C₁₄H₁₂O₂ in P1̄ by r2SCAN+rVV10 -> computed smallest direct gap 3.45 eV
La₂TcPt₃Si₄ in P4̄m2 by r²SCAN -> formation energy from the elements -1.11 eV/atom
MoS2 in P63/mmc, holes by r2SCAN with spin–orbit coupling -> absolute Seebeck coefficient S(T = 300 K) at doping level N = 1e+18 cm⁻³ 493 uV/K, absolute Seebeck coefficient S(T = 300 K) at doping level N = 1e+19 cm⁻³ 296 uV/K, absolute Seebeck coefficient S(T = 300 K) at doping level N = 1e+21 cm⁻³ 33 uV/K
Ba₆Sc₂W₃O₁₈ in R3̄m, temperature: 600 K by r²SCAN -> cubic anharmonicity of the forces at classical thermal amplitudes as a percentage of the harmonic term 23, percentage of the inverse lifetime of heat-carrying phonons due to four-phonon collisions 14, tunnelling contribution as a percentage of thermal conductivity 32
Sc₂Ru₅B₂Sb in P4/mbm by r²SCAN -> unscreened Drude plasma frequency ħω_p 3.60 eV, minimum principal-axis bare plasma energy ħω_p,min 2.45 eV, lowest bulk plasmon energy 21.82 eV, total solar absorptance of an opaque surface 49 %, T_vis of a 10 nm film 29 %, hyperbolic bandwidth 0.00 eV
LaRhSn in Pnma by r²SCAN -> average interband ε₂ between 800 and 2500 nm 35
InAlSb₂ in I4̄2d, V_In by r2SCAN+rVV10 with HSE06 band edges -> transition level ε(3−/2−) measured from the VBM 0.65 eV, transition level ε(3−/2−) measured down from the CBM 0.68 eV
Sr₃GeO₅ in P4/ncc, La_Sr, 4c site (0.25, 0.25, -0.01), most favorable growth conditions for this defect by r2SCAN with HSE06 band edges -> defect formation energy of the +1 charge state for E_F at the valence band edge -2.53 eV, defect formation energy of the -1 charge state for E_F at the valence band edge 5.51 eV
Mg8Ag2Al in Imm2 by r²SCAN -> electronic DOS at the Fermi energy 0.31 per eV per atom
La₂Mg₂Ni₁₅ in R3̄m by r²SCAN -> magnetisation μ_0M 0.25 T, spin polarization at the Fermi level -52 %
TiPt₂Ga in P6₃/mmc by r2SCAN+SOC -> density of states N(E) averaged over approximately E_F ± 0.2 eV 0.463 states/eV per atom
PdPtP₄ in P2₁/c, carriers: holes, per-atom: 0.1 by r²SCAN -> SC transition temperature (r2SCAN, hole-doped, 0.1 h⁺/atom) 6.4 K, superconducting T_c from an anisotropic r2SCAN calculation at a hole concentration of 0.1 per atom 6.9 K, EPC constant λ at a p-type doping level of 0.1 holes/atom (r2SCAN) 0.59, r2SCAN ω_ln for hole doping of 0.1 per atom 28.3 meV
Co₃Ni in P6₃/mmc by r²SCAN -> magnetisation μ_0M 1.67 T, spin polarization at the Fermi level -48 %
ScZr₂N₃ in Pnma by r²SCAN -> computed band-gap energy 0.00 eV
Fe2SiO4 in Pnma by MS2 -> spin moment per Fe atom 0.00 μB; vs experimental value: ordered moment 4.41 μB (single crystal, for Fe, single-crystal neutron diffraction)
Mg₅O₃ in I4/mmm by r²SCAN -> mass per unit volume 2.86 g/cc, energy relative to the most stable decomposition products 171 meV/atom, crystal binding energy relative to isolated atoms 4.19 eV/atom, density of states at the Fermi level 0.12 per eV per atom
Hf₃V in contact with a-SiO₂ by r²SCAN (remark: a learned potential made the glass) -> WF_eff 3.551 eV, vacuum WF of the gate electrode with the dielectric removed 3.476 eV, work per unit area to separate the interface without relaxation 2.831 J/m^2
ferroelectric orthorhombic HfO₂, La_Hf-Zr_Hf complex by HSE (remark: the host may rearrange around La_Hf–Zr_Hf(+1)) -> defect magnetic moment μ in the q = +1 state 2 μB
AgCuTiTe3 in C2/m, (40-1) surface, ending in AgTe over Te, from the bulk band edges by HSE -> VBM depth below vacuum 4.86 eV
YTiSbO6 in P-31c by r²SCAN -> electron effective mass m_n* (density of states) 3.3 m_e, effective density of states at the conduction band edge at room temperature 1.5e+20 cm⁻³, energy separation to the next conduction band 0.00 eV, m_h 4.7 m_e, valence-band density-of-states effective mass 14 m_e, 300 K effective density of valence-band states N_V 1.4e+21 cm⁻³
Mg2Nb2O7 in C2/c by HSE -> computed smallest direct gap 4.97 eV, computed SOC-corrected band gap 4.92 eV, mass per unit volume 4.84 g/cc, energy relative to the most stable decomposition products 35 meV/atom
cabriite (Pd₂CuSn) by MS0 (remark: doubtful: it includes the strain energy of another functional's geometry) -> formation energy from the elements -0.39 eV/atom
Ca2Ga3Al4Ge in P-4m2 by r²SCAN -> principal component of the electric field gradient at the calcium site 0.64 ×10²¹ V/m², electric field gradient asymmetry η at the calcium nucleus 0.58, magnitude of e²qQ/h at the Ca site 0.627 MHz, highest zero-field quadrupole resonance frequency of the Ca nuclei 0.130 MHz, principal component of the electric field gradient at the germanium site -7.86 ×10²¹ V/m², electric field gradient asymmetry η at the germanium nucleus 0.00
a-In–Ga–Sn–O (22.4 at.% In, 12.9 at.% Ga, 3.9 at.% Sn and 60.8 at.% O) by r2SCAN+rVV10 (remark: a learned potential made the glass) -> average Z*(Ga) 2.97 e, average Z*(In) 3.27 e, average Z*(O) -2.10 e, average Z*(Sn) 4.01 e